Tables give the first ionisation energy of beryllium (Be) as 9.32 eV. In the gas phase, praseodymium (Pr) has a first ionisation energy of 5.47 eV as a free atom.